Calculated properties

1. Ru7Mo [P-6m2, No. 187], (0001) facet, terminated by MoRu3 over 4 Ru: r²SCAN vacuum work function 4.9 eV
2. Y5Ge6 [Cmmm, No. 65], (001) facet, terminated by Y3Ge2 over Y2Ge4: r²SCAN vacuum work function 3.7 eV
3. ZnFe [P4/mmm, No. 123], (110) facet, 10.7 Å thick film: HSE06 (remark: doubtful: the cells may be in different spin or electronic states, so their differences needn't come from the stated change) vacuum work function 4.3 eV
4. InTiCo2 [P4/mmm, No. 123], (102) facet: r²SCAN vacuum work function 4.5 eV
5. Ca8In3 [P-1], (100) surface, ending in Ca over Ca and Ca2In2: r²SCAN vacuum work function 3.1 eV
6. Ga3Sr2 [Fdd2, No. 43], (100) facet, 10.4 Å thick film: SG4 vacuum work function 2.3 eV
7. LaPd2As2 [I4/mmm], (101) surface, ending in La over Pd: r²SCAN vacuum work function 3.0 eV
8. AuPdLa [Cmcm, No. 63], (131) facet: r²SCAN vacuum work function 3.2 eV
9. YSbSe [P4/nmm, No. 129], (110) facet: r2SCAN+D4 vacuum work function 4.2 eV
10. SnZnAu2Sr [I-4m2, No. 119], (101) facet, terminated by Zn over Au: r²SCAN vacuum work function 4.2 eV
11. tetragonal Heusler FeRh2Sb, (101) facet, terminated by half a layer of Sb over Rh: r²SCAN vacuum work function 4.7 eV
12. IrSr2Si3 [Fmmm, No. 69], (001) facet, terminated by 2 Sr over 2 Si: r²SCAN vacuum work function 2.2 eV
13. Ta [Im-3m], (110) surface, ending in Ta over Ta: r²SCAN vacuum work function 4.8 eV [measured: work function 4.8 eV (bcc, (110) face)]
14. BaGaN [C2/m], (001) surface, ending in half a plane of Ba over N: r²SCAN vacuum work function 2.4 eV
15. L12 Al3Li, (110) facet, terminated by half a layer of Al over LiAl: r²SCAN vacuum work function 4.0 eV
16. CsCl-type FeV, (111) facet, terminated by Fe over V: r²SCAN vacuum work function 4.0 eV